Computed values

Calculations on monoclinic AlWO$_4$ (C2/m) with r2SCAN yield a volumetric mass density of 7.69 g/cm3, an E$_{compound}$ − E$_{competing}$ phases of -16 meV/atom and a cohesive energy of the solid of 6.53 eV/atom. Experiment gives AlWO4 (C2/m) a density of 7.69 g/cm³ (single crystal). Calculations on a sheet of monoclinic ordered SnS$_{1.25}$Se$_{0.75}$ (Pm) (number of layers: 2) with HSE06 (remark: doubtful) yield a surface ionization potential (IP) of 6.59 eV. Calculations on monoclinic CuMn$_2$F$_6$ (P2$_1$/c) with r2SCAN+U yield a volumetric mass density of 4.26 g/cm3. With SevenNet-0 (machine-learned potential), we obtain for tetragonal ordered Ge$_{0.5}$Si$_{0.5}$O$_2$ (I$\bar{4}$m2) a lowest ω$_{opt}$(Γ) (< 0 if imaginary) of 238.1 1/cm. With MACE-MPA-0 (machine-learned potential), we obtain for rhombohedral Ta$_2$NbN$_3$ (R32) (under biaxial strain of +3.6% in the (0001) plane, other dimensions fixed) a total energy per atom referenced to zero strain of 78.48 meV/atom and an average in-plane stress (σ$_{xx}$ + σ$_{yy}$)/2 (tensile > 0) of 29.52 GPa. Calculations on hexagonal LiSrAs (P$\bar{6}$m2) with r2SCAN yield a V/N of 24.1 Å³/atom. Experiment gives LiSrAs (Pnma) a volume of 23.13 Å³/atom (295 K, diffraction). Calculations on inverse perovskite Eu$_3$PbO with r2SCAN+rVV10 yield a volumetric mass density of 9.04 g/cm3, an E$_{compound}$ − E$_{competing}$ phases of -77 meV/atom, a cohesive energy of the solid of 4.37 eV/atom and a N(E$_F$) of 0.43 per eV per atom. With r2SCAN+rVV10, we obtain for tetragonal LiCuS (P4/nmm) a computed E$_g$ of 1.62 eV. In the lab, LiCuS (phase not stated) shows an optical gap of 2.0 eV (indirect transition assumed, sputtered film, optical transmission and reflection). With PBEsol, we obtain for half-Heusler lithium zinc nitride ((111)-plane biaxial strain: +1.5%) a lattice parameter a of 4.893 angstrom, a volumetric mass density of 4.897 g/cm3, a mean NN distance of 2.084 angstrom, a minimum first-shell coordination distance d$_{min}$ of Zn of 2.089 angstrom, a maximum distance from Zn to its first-shell neighbors of 2.129 angstrom and a strain component in the direction normal to (111) of -0.938 %. Experimentally, unstrained LiZnN (antifluorite type, F-43m) has a density of 4.61 g/cm³. Experimentally, unstrained LiZnN (C1_b, F-43m) has a = 4.877 Å (ordered). With PBEsol, we obtain for PbCl2-type barium chloride an ε$_s$ of 10.4. When it is measured, the static permittivity is 9.81 (298 K). With r2SCAN+rVV10, we obtain for pyrite-type MgSe$_2$ a total magnetic moment per atom of 0.00 μB/atom. With r2SCAN, we obtain for B1 hafnium nitride a V/N of 11.6 Å³/atom. In the lab, it shows a volume of 11.53 Å³/atom (diffraction). Calculations on orthorhombic NbTiMo$_2$ (Cmmm) (using the NbWMo$_2$ cell parameters) with PBE yield a DOS within ~0.2 eV of E$_F$ of 1.124 states/eV per atom and an average Fermi velocity of 3.765 10⁵ m/s. With GW (G₀W₀@PBE), we obtain for InP (indium phosphide) (uniaxially strained by +0.75% along [001]) a computed E$_g$ of 1.26 eV. In experiments on unstrained InP (F-43m), the band gap is 1.34 eV (298 K). With r2SCAN, we obtain for tetragonal CuBe$_3$ (I4/mmm) a V/N of 8.8 Å³/atom. With PBEsol, we obtain for trigonal ZrNb$_2$C$_3$ (P$\bar{3}$m1) (using the TaNb$_2$C$_3$ cell parameters) a c-axis resistivity–mean free path product of 10.60 10⁻¹⁶ Ω m².